| crystal | space group | system | functional | remark | V/N [Å3/atom] | measured |
|---|---|---|---|---|---|---|
| VWAsP | #31 | - | SevenNet-0 (machine-learned potential) | - | 15 | - |
| BeCd₃Te₃S | #8 | - | PBEsol | - | 28 | - |
| chalcopyrite cadmium silicon phosphide | - | - | rev-vdW-DF2 | - | 21 | - |
| NaLiCs2S2 | C2/m | - | PBEsol | - | 32 | - |
| ThAu2P2 | P-3m1 | - | r2SCAN | - | 21 | - |
| FeCu₂Ga₄ | #139 | (100) biaxial strain, ε = -1% | HSE06 | - | 14 | - |
| TaTiW₂ | #225 | - | PBEsol | - | 16 | - |
| InSbS4 | P2/m | - | r2SCAN+D3(BJ) | - | 23 | - |
| CoAu6Al | P4/mmm | - | PET-OMat-S (machine-learned potential) | not the ground state | 17 | - |
| triclinic copper(II) tungstate | - | - | PBE+U | - | 12 | volume = 11.10 Å³/atom (diffraction) |
| Na₃InCl₆ | #146 | under an applied pressure of 2 GPa | r2SCAN | - | 23 | - |
| Cs₄Pb₂Cl₄IBr₃ | #38 | - | MACE-MPA-0 (machine-learned potential) | - | 44 | - |